First-principles data

r2SCAN+rVV10 predicts that P6/mmm NbAu2(11-20) on Pnnm In4Se3(010) (remark: this method failed a lab check: work of separation) has a work of separation (WoS) of 0.95 J m-2.
r2SCAN+rVV10 predicts that tetragonal InGaP₂(112) [zincblende (110)] on hexagonal MoSe₂(0001) has a work of separation (WoS) of 0.277 J m-2, a d_min (film–substrate) of 3.36 Å and an interface dipole of 0.0621 eV.
r2SCAN+rVV10 gives triclinic C₂₀H₂₈S₄ [P-1, #2] an atomic volume of 9.2 Å^3/atom. As measured, C20H28S4 (P-1) has a volume of 9.83 Å³/atom (293 K, diffraction).
r2SCAN gives a configurationally random alloy of CuScₓGa₁₋ₓO₂ (x = 0.733) [R-3m, #166] an atomic volume of 12.2 Å^3/atom.
r2SCAN with HSE06 band edges predicts that Se on As's site in IrSbAs [P21/c] (remark: further charges may be stable) has an emission bandwidth at 300 K for hole capture by a center of charge -1 of 0.28 eV.
r2SCAN+rVV10 predicts that tetragonal ordered YSb₀.₈P₀.₂ [I4/mmm, #139] has an Y 4d electron count per atom (filled states) of 2.0, a Sb 5s electron count per atom (filled states) of 1.5, a Sb 5s-band center vs. EF (occupied states) of -9.08 eV, a Sb 5p electron count per atom (filled states) of 3.9, a Sb 5p-band center vs. EF (occupied states) of -2.22 eV and a P 3p electron count per atom (filled states) of 4.1.
r2SCAN+U predicts that BaMn2O3 [Immm] has a me* along a of 0.43 m_0, an electron m* (∥ b) of 0.48 m_0 and a me*[001] of 0.49 m_0.
HSE06 gives rocksalt barium monoselenide [Fm-3m, #225] a calculated bandgap of 2.81 eV. Experiment gives it a band gap of 3.6 eV.
r2SCAN+U predicts that monoclinic CaMn(SO₄)₂ [C2/m, #12] has an elastic stiffness constant C44 of 53.0 GPa, an elastic stiffness constant C55 of 36.1 GPa, an elastic stiffness constant C66 of 21.0 GPa, an elastic stiffness constant C15 of -8.7 GPa, an elastic stiffness constant C25 of 0.0 GPa and an elastic stiffness constant C35 of 2.1 GPa.
r2SCAN+rVV10 predicts that cubic CrN(100) on high-temperature BaSiO₃(001) has a work of separation (WoS) of 0.909 J m-2, a d_min (film–substrate) of 2.07 Å and an interface dipole of 1.70 eV.
r2SCAN gives U2Mn2C3 [C2/m] an ε2^inter(0.5 eV) of 67, an ε2^inter(0.75 eV) of 64, an ε2^inter(1 eV) of 50, an ε2^inter(1.25 eV) of 42, an ε2^inter(1.5 eV) of 34 and an ε2^inter(2 eV) of 24.
vdW-DF-cx gives trigonal IrPt₂Al₂ [P-3m1, #164] (at a pressure of 20 GPa) a N(E) within ~0.2 eV of EF of 0.220 states/eV per atom.